Eu2SiO3Cl2 (space group I4/m) by DFT-r2SCAN -> mean phonon frequency (Eu) 93 cm-1, mean phonon frequency (Si) 589 cm-1, mean phonon frequency (O) 479 cm-1, mean phonon frequency (Cl) 146 cm-1
wurtzite ZnS (space group P6_3mc), +3% biaxial strain in the (11-20) plane by DFT-r2SCAN -> mean electron mass 0.19 m_e; vs observed: unstrained ZnS (P63mc): electron mass = 0.28 m_e (experimental value quoted from Madelung's 1992 compilation)
La3Ag2In9 (space group Immm) by DFT-r2SCAN -> plasma frequency 3.41 eV, rms Fermi velocity 4.88 ×10⁵ m/s, resistivity times mean free path 23.1 ×10⁻¹⁶ Ω m², lowest plasma frequency 2.70 eV, highest plasma frequency 3.80 eV, resistivity times mean free path along best axis 18.6 ×10⁻¹⁶ Ω m²
Tl2TeO3 (space group P2_1/c), point defect Tl_Te, in the growth that favours it most by r²SCAN+rVV10 with HSE06 band edges (remark: further charges may be stable) -> formation energy with Fermi level at valence band top (charge -1) 3.85 eV, formation energy with Fermi level at valence band top (charge -3) 7.20 eV